pyrite platinum pernitride (PtN2)
functional: r2SCAN meta-GGA
isochoric heat capacity (50 K): 3.9 J/(mol K)
isochoric heat capacity (100 K): 14.1 J/(mol K)
isochoric heat capacity (200 K): 30.3 J/(mol K)
isochoric heat capacity (298 K): 43.8 J/(mol K)
isochoric heat capacity (600 K): 63.6 J/(mol K)
isochoric heat capacity (1000 K): 70.5 J/(mol K)

spinel CuRh2Se4
functional: r2SCAN meta-GGA
superconducting gap: 0.87 meV
gap spread: 3.6 %
London penetration depth: 140 nm
coherence length: 24 nm
Sommerfeld coefficient with phonon enhancement: 26 mJ/(K² mol of formula units)
states of both spins at Fermi level: 0.86 per eV per atom
lab value: Sommerfeld coefficient 21.07 mJ/(mol K²) (at up to 6 K, from the heat capacity, on a polycrystal)